DFT results

r2SCAN run on LaYSn₂Sb₂O₁₂ [P31m], +2.25% (0001) biaxial strain, out-of-plane dimension fixed (remark: doubtful) finished: hole effective mass mh* harmonically averaged over directions = 3.436 m_0
r2SCAN with spin–orbit coupling run on VO₂F [Pnma], electrons in the conduction band finished: 300 K Seebeck coefficient when doped to 1e+18 carriers per cubic centimeter = -697 μV/K, 300 K Seebeck coefficient when doped to 1e+19 carriers per cubic centimeter = -498 μV/K, 300 K Seebeck coefficient when doped to 1e+20 carriers per cubic centimeter = -303 μV/K, 300 K Seebeck coefficient when doped to 1e+21 carriers per cubic centimeter = -132 μV/K
HSE06 with spin–orbit coupling run on Mg0.0625Zn0.9375O/Mg0.1875Zn0.8125O on GaN(0001) finished: conduction band step from the first layer to the second layer = 0.157 eV, calculated energy gap of the first layer = 2.592 eV, calculated energy gap of the second layer = 2.844 eV
HSE06+D3 run on YSeCl [Pmmn], constrained to the YSCl lattice (remark: doubtful) finished: hole effective mass mh* harmonically averaged over directions = 0.618 m_0
r2SCAN with spin–orbit coupling run on TaCl₄ [C2/m] (remark: The undoped crystal's own electrons and holes change the coefficient by 10 μV/K or more up to 10¹⁹ per cm³ at 900 K, and the second set's often at heavier doping and lower temperature too. Those values, of which some even have their sign reversed, hang on the gap, and on giving electrons and holes the same relaxation time. r2SCAN usually makes a gap too narrow. HSE06 gives these bands a gap of 2.09 eV; The holes are so heavy that they may hop rather than move in bands, which the calculation assumes) finished: undoped Seebeck coefficient at 900 K = -804 μV/K
GFN1-xTB (tight binding) run on GeSi₁₁C₂ [Cm], B substitutional on C (site 1 of 2), 1 in every 6 substituted finished: mean density of states in a window of roughly ±0.4 eV centred on EF = 0.193 states/eV per atom
r2SCAN run on Ti₄Nb₃Al [P4/mmm] finished: single-crystal elastic constant C11 = 170 GPa, single-crystal elastic constant C12 = 85.3 GPa, single-crystal elastic constant C13 = 107 GPa, single-crystal elastic constant C33 = 144 GPa, single-crystal elastic constant C44 = 57.9 GPa, single-crystal elastic constant C66 = 29.7 GPa
r2SCAN+U run on Fe₃(BO₃)F₃ [P6₃/m] finished: Vzz at the O nucleus = -5.77 ×10²¹ V/m², EFG asymmetry parameter η at the O site = 0.92, O quadrupolar coupling magnitude = 3.57 MHz, highest NQR transition frequency for O = 0.957 MHz, Vzz at the F nucleus = -5.34 ×10²¹ V/m², EFG asymmetry parameter η at the F site = 0.33
LDA run on GaAl4P2As3 [I-4m2], +1.5% uniaxial strain along [110] finished: energy relative to the unstrained structure = 1.280 meV/atom, uniaxial stress (tension positive) = 1.300 GPa
r2SCAN+U run on Cu₂NiSiO₅ [C2/c] finished: V/N = 11.4 Å^3/atom
r2SCAN+rVV10 run on ZrSeI [Pmmn] finished: Im ε_inter at ħω = 0.5 eV = 1.3, Im ε_inter at ħω = 0.75 eV = 0.57, Im ε_inter at ħω = 1 eV = 0.49, Im ε_inter at ħω = 1.25 eV = 0.71, Im ε_inter at ħω = 1.5 eV = 0.99, Im ε_inter at ħω = 2 eV = 2.7
r2SCAN run on VFe₄Ni₃ [Immm] finished: single-crystal elastic constant C44 = 103 GPa, single-crystal elastic constant C55 = 107 GPa, single-crystal elastic constant C66 = 146 GPa
PET-OMat-S (machine-learned potential) run on orthorhombic SnS [Pnma] finished: V/N = 25.7 Å^3/atom; vs experiment: volume = 24.31 Å³/atom (diffraction)
r2SCAN run on IrSi₄P₄ [P1] finished: reflectance (λ = 450 nm) = 39 %, reflectance (λ = 550 nm) = 28 %, reflectance (λ = 633 nm) = 23 %, reflectance (λ = 650 nm) = 22 %
r2SCAN run on La₄Ti₂W₇O₂₇ [P3̄] finished: V/N = 13.1 Å^3/atom
HSE06 run on scheelite-type SmAsO₄, p-type carriers finished: maximum PF/τ at room temperature = 19 ×10¹⁰ W/(m K² s), maximum PF/τ at 600 K = 31 ×10¹⁰ W/(m K² s), maximum PF/τ at 900 K = 35 ×10¹⁰ W/(m K² s)
r2SCAN+rVV10 run on KBSe₃ [Cc] finished: distance between the nearest boron and selenium atoms = 2.05 Å, distance between the nearest potassium and selenium atoms = 3.33 Å
r2SCAN run on Ti₂Au₈Zn [C2/m] finished: V/N = 17.1 Å^3/atom
HSE06+BSE run on SrZrO3 [Imma] finished: binding energy of the lowest zero-momentum exciton = 0.665 eV, 589 nm refractive index with excitonic contributions included = 2.118
r2SCAN+U+rVV10 run on CoPt(NH₃)₄(C₂O₄)₂·4H₂O [I222] finished: formation energy relative to the convex hull = 47 meV/atom, volumetric mass density = 2.51 g/cm³, formation energy per atom including spin-orbit coupling = -0.892 eV atom⁻¹
r2SCAN run on V₄MoIr₅ [P4/mmm] finished: ρλ along the worst axis = 12.6 ×10⁻¹⁶ Ω m², spin polarization of the current = 6 %
r2SCAN run on In₃Ga₉Al₂ [Immm] finished: orbital-resolved DOS at EF for In 5s (eV⁻¹ per In atom) = 0.12, orbital-resolved DOS at EF for In 5p (eV⁻¹ per In atom) = 0.22, orbital-resolved DOS at EF for Ga 4s (eV⁻¹ per Ga atom) = 0.088, orbital-resolved DOS at EF for Ga 4p (eV⁻¹ per Ga atom) = 0.24, orbital-resolved DOS at EF for Al 3p (eV⁻¹ per Al atom) = 0.19
r2SCAN+rVV10 run on RbNaTlBi [R3m] finished: VBM-referenced center of mass of the occupied Bi 6s partial DOS = -10.02 eV, occupation n_6p per Bi atom = 4.0, VBM-referenced center of mass of the occupied Bi 6p partial DOS = -1.20 eV
r2SCAN run on Sc4Rh2PdCu [R-3m] finished: single-crystal elastic constant C11 = 190 GPa, single-crystal elastic constant C12 = 98.5 GPa, single-crystal elastic constant C13 = 94.8 GPa, single-crystal elastic constant C33 = 193 GPa, single-crystal elastic constant C44 = 41.0 GPa, single-crystal elastic constant C14 = -6.0 GPa